orthorhombic HfAu3 in Pmmn
functional: r²SCAN
density: 17.84 g/cm³
energy above competing phases: -13 meV/atom
cohesive energy: 4.66 eV/atom
states at Fermi level: 0.40 per eV per atom

B2 RhIn
functional: PBEsol
density: 11.13 g/cm³
mean distance to the nearest neighbour: 2.763 Å
lattice constant a: 3.190 Å
mean distance from the Rh site to its 8 nearest neighbours: 2.763 Å
experimental value: a = 3.196 Å (diffraction)

tetragonal La2Ir2In in P4/mbm
functional: r²SCAN
density: 10.84 g/cm³
cohesive energy: 5.61 eV/atom
states at Fermi level: 0.45 per eV per atom

triclinic CdNiF5 in P-1
functional: r2SCAN+U
density: 4.98 g/cm³
energy above competing phases: 8 meV/atom

monoclinic V2O5 in Cc
functional: r2SCAN+rVV10
density: 3.37 g/cm³
energy above competing phases: 8 meV/atom
cohesive energy: 5.93 eV/atom
experimental value: V2O5 (Pmmn): density = 3.357 g/cm³, cohesive energy = 5.6292 eV per atom (0 K)

hexagonal SrGa3Te4 in P-6m2
functional: r2SCAN+rVV10
density: 4.91 g/cm³
cohesive energy: 3.40 eV/atom

tetragonal Tl3Co4F13 in I4/mmm
functional: r²SCAN
density: 6.82 g/cm³
energy above competing phases: 72 meV/atom
cohesive energy: 3.92 eV/atom

monoclinic Li2AlTeI3 in Cm
functional: r2SCAN+rVV10
density: 3.84 g/cm³
cohesive energy: 2.99 eV/atom